CaMgAsBr in R-3m was studied in r²SCAN+rVV10 shifted to the HSE06 gap, where its ordinary refractive index at 589 nm equals 2.50 and its refractive index at 589 nm for light polarized along c equals 2.44.

Within r²SCAN+U shifted to the HSE06 gap, CaSc2MoO6 in P1, No. 1 is found to have a refractive index n at 63° from [100] (λ = 589 nm) of 2.13, a principal refractive index at 589 nm (axis inclined 25° to c) of 2.26 and a principal refractive index at 589 nm (27° from b) of 2.29.

RbNa2TlI4 in P2/m was studied in r²SCAN+rVV10 shifted to the HSE06 gap, where its refractive index n at 3° from [100] (λ = 589 nm) equals 2.01, its refractive index n along [010] at λ = 589 nm equals 2.01 and its n(589 nm) nearly ⊥ ab equals 2.07.

Within r²SCAN shifted to the HSE06 gap, CaIrO3-type aluminum(III) oxide is found to have a refractive index for 589 nm light polarised parallel to the a-axis of 1.80, a refractive index n along [010] at λ = 589 nm of 1.77 and a refractive index at 589 nm for light polarized along c of 1.78. When Al2O3 (R-3c) is measured, the refractive index is 1.768 (at 590 nm, in the basal plane). When Al2O3 (phase not stated) is measured, the refractive index is 1.834 (at 253.6 nm, along c, 297 K).